According to DFT-r2SCAN, triclinic IrRuO$_{3}$ (space group P$\bar{1}$, no. 2) has a volume of 11.0 Å³/atom.
In experiments on Cs (Im-3m), the C11 is 2.5 GPa (bcc, 298 K), the C12 is 2.06 GPa (cubic, single crystal, 78 K) and the C44 is 1.48 GPa (bcc, single crystal, 78 K). At the rev-vdW-DF2 level, cubic cesium (space group Im$\bar{3}$m, no. 229) (remark: from a calculation that gave no moduli) shows an elastic constant C11 of 2.4 GPa, an elastic constant C12 of 2.1 GPa, an elastic constant C13 of 2.1 GPa, an elastic constant C33 of 2.4 GPa, an elastic constant C44 of 1.5 GPa and an elastic constant C66 of 1.5 GPa.
According to DFT-r2SCAN, monoclinic TaZrO$_{4}$(001) (space group P2$_{1}$/c, no. 14) (O termination above O and ZrTa) has a work function of 3.55 eV.
According to DFT-r2SCAN, Sr3PtAg (space group Cmmm) has a colour CIELAB (L*) of 77, a colour CIELAB (a*) of 1, a colour CIELAB (b*) of 17 and a colour CIELAB (C*) of 17.
When InSbSe3 (Pnma) is measured, the band gap is 0.92 eV (optical measurement). According to HSE06+D3, orthorhombic InSbSe$_{3}$ (space group Cmc2$_{1}$, no. 36) has a computed band gap of 0.79 eV.
According to r2SCAN+rVV10, Fm-3m ScSe(100) on P-3m1 CaCd2As2(0001) (remark: this method failed a lab check: work of separation) has a work of separation of 0.73 J/m².
At the DFT-r2SCAN level, monoclinic PtIrGe$_{2}$ (space group P2$_{1}$/m, no. 11) shows a unscreened plasma energy of free electrons of 3.93 eV, a least unscreened plasma energy over polarisations of 2.77 eV, a lowest plasmon of 20.42 eV, a sunlight absorbed by an opaque piece of 52 %, a daylight through a 10 nm film of 26 % and a width of hyperbolic range of 0.03 eV.
At the DFT-HSE06 level, rhombohedral YAg$_{2}$NaCl$_{6}$ (space group R3, no. 146) shows a computed least direct gap of 4.36 eV and a computed band gap with spin-orbit coupling of 4.31 eV.